First-principles data

Compound & Symmetry & Case & Theory & Remark & Result & measured \\
\hline
Pb3Po2I2 & C2/m & - & r2SCAN+rVV10 shifted to the HSE06 gap & - & n at 589 nm along the indicatrix axis 24° from the crystallographic c axis 3.86; refractive index n along [010] at λ = 589 nm 5.85; refractive index n at 15° from [100] (λ = 589 nm) 6.10 & - \\
Pd3Se2 (palladium selenide) & R32 & - & r²SCAN & - & mean net atomic charge of Pd from Bader analysis 0.11 e; mean net atomic charge of Se from Bader analysis -0.17 e & - \\
Zr-Ir-Zn compound Zr2IrZn & P2_1/m & - & r²SCAN & - & elastic stiffness C46 7.6 GPa & - \\
Sc-W compound Sc2W & I4/mmm & - & AM05 & doubtful: it includes the strain energy of another functional's geometry & ΔE_f 0.34 eV/atom & - \\
Ca2Y2Rh3 & R-3m & - & r²SCAN & - & absorption cross section per particle volume (C_abs/V) for a small sphere immersed in water, 400 to 700 nm 27 μm²/μm³; absorption cross section per particle volume (C_abs/V) for a small sphere immersed in water, 700 to 1350 nm 5.4 μm²/μm³ & - \\
Cs5AuO2(CO3) & Pmm2 & - & r2SCAN+rVV10 & - & ΔE_f -1.50 eV/atom & - \\
CrRhO4 (chromium rhodium oxide) & P2_1/c & - & r2SCAN+U & - & mean atomic volume 10.0 Å³/atom & - \\
SrAg2Se2 (strontium silver selenide) & P-3m1 & - & r²SCAN & - & electronic contribution to the dielectric constant from r2SCAN 7.03 & - \\
ordered Hf0.2Zr0.8C & I4/mmm & - & r²SCAN & - & mean net atomic charge of Hf from Bader analysis 2.06 e; mean net atomic charge of Zr from Bader analysis 2.00 e; mean net atomic charge of C from Bader analysis -2.01 e & - \\
La2GaAl4Si (lanthanum gallium aluminum silicide) & Amm2 & - & r²SCAN & doubtful: the k-mesh, or the interpolation on it, may be too coarse & a-axis length 4.500 angstrom; lattice parameter b 6.655 angstrom; c-axis lattice parameter 11.54 angstrom & - \\
ordered BaTe0.25Se0.75 & Pmmm & p-type conduction & r2SCAN + spin-orbit coupling & - & S at carrier concentration 1e+18 cm⁻³ and T = 900 K 702 uV/K; S at carrier concentration 1e+19 cm⁻³ and T = 900 K 504 uV/K; S at carrier concentration 1e+20 cm⁻³ and T = 900 K 310 uV/K; S at carrier concentration 1e+21 cm⁻³ and T = 900 K 138 uV/K & - \\
MnH2CPO6 & C2/m & - & r2SCAN + spin-orbit coupling & - & magnetocrystalline anisotropy K 0.12 MJ/m³; MAE 0.087 meV per magnetic atom & - \\
Y5Ir4Ag & P4/mmm & - & r²SCAN & - & d_NN(Y–Ir) 2.92 angstrom; d_NN(Y–Ag) 3.16 angstrom & - \\
Cu2HgSiTe2S2 & C2 & sulfur-on-tellurium antisite defect, defect formation energy minimized over growth conditions & r2SCAN with HSE06 band edges & - & formation energy at the VBM for charge state 0 0.30 eV; formation energy at the VBM for charge state -1 1.77 eV; formation energy at the VBM for charge state -2 3.32 eV & - \\
Zr-Ag-Al compound ZrAgAl & P-6m2 & - & PET-OMAD-S (machine-learned potential) & - & G_VRH 45.39 GPa; E_Hill 118.9 GPa; elastic constant C11 190.2 GPa; elastic constant C12 72.00 GPa; elastic constant C13 86.02 GPa; elastic constant C33 105.5 GPa & - \\
Rb3OsH7 & Fmm2 & - & r²SCAN & - & hull distance 0.0 meV atom⁻¹; atomisation energy per atom 2.76 eV/atom; density ρ 4.44 g/cm3; E_form (SOC) -0.326 eV/atom & - \\
BaAg(SO4)2 & C2/m & - & r²SCAN & - & mean atomic volume 15.1 Å³/atom & - \\
Sc(NH3)2Br3 & P-1 & - & r2SCAN+rVV10 & - & energy separation between the two highest valence bands 0.01 eV & - \\
α-quartz-type aluminium phosphate & - & - & r²SCAN & - & shear modulus 33 GPa; modulus of elasticity 75 GPa & shear modulus 33.02 GPa (α-quartz type, 298 K, Hill average from single-crystal constants, ultrasonic pulse) \\
Ni-Ag-Al compound NiAgAl2 & P4/mmm & - & r²SCAN & - & electronic DOS at the Fermi energy 0.23 per eV per atom & - \\
Fe2Pd3Au & P4/mmm & - & GGA-PBEsol & - & S-wave velocity of the polycrystalline material 2.347 km/s; Debye temperature from elastic constants 325.1 K & - \\
Ba-Sr-Pd compound BaSr2Pd9 & R-3m & - & r²SCAN & - & Ba 5d partial density of states at the Fermi level per eV per Ba atom 0.22; Sr 4d partial density of states at the Fermi level per eV per Sr atom 0.12; Pd 4d partial density of states at the Fermi level per eV per Pd atom 0.98 & - \\
Ca-Al compound CaAl2 & P6_3/mmc & - & r²SCAN & - & mean atomic volume 22.6 Å³/atom & CaAl2 (Fd-3m): volume 21.49 Å³/atom (diffraction) \\
Na2US3 (sodium uranium sulfide) & C2/m & - & r²SCAN & - & bulk modulus B_0 41 GPa & - \\